First-principles data

PBEsol gives Cs2ZnS2 [Ibam, No. 72] (lattice fixed to that of Rb2ZnS2) a calculated band gap of 2.9 eV.

DD-r2SCANH gives Sr2GaNbO6 [I4/m] a calculated band gap of 5.8 eV. In the lab, it shows a band gap of 3.8 eV (powder, diffuse reflectance).

PBEsol gives Au4TiCu [C2/m, No. 12] ((2+2) SL) a calculated band gap of 0.0 eV.

r2SCAN+rVV10 gives C10H16CuIN4S2 [C2/c, No. 15] a calculated band gap of 3.1 eV.

r2SCAN+U gives CdVO3 [Pnma, No. 62] a calculated band gap of 1.3 eV.

mBEEF predicts that Pd3CuAgSb [Pmma, No. 51] ((2+2) SL) has a calculated band gap of 0.0 eV.

HSE06 gives SrIn2AsP [P2_1/m, No. 11] a calculated band gap of 0.8 eV.

HSE06 gives Cd4GeSiO8 [P2/m, No. 10] (+2.4% (010) biaxial strain, out-of-plane dimension fixed) a calculated band gap of 2.0 eV.

HSE06 predicts that K2HfF6 [Fm-3m] has a calculated band gap of 9.3 eV.

r2SCAN predicts that ordered CdSe0.25Te0.75 [R-3m, No. 166] has a calculated band gap of 0.0 eV.

HSE06 gives PrGaTeO6 [P-31c, No. 163] (remark: 4f levels left out) a calculated band gap of 5.2 eV.

HSE06 gives AlPS4 [I222] a calculated band gap of 3.5 eV.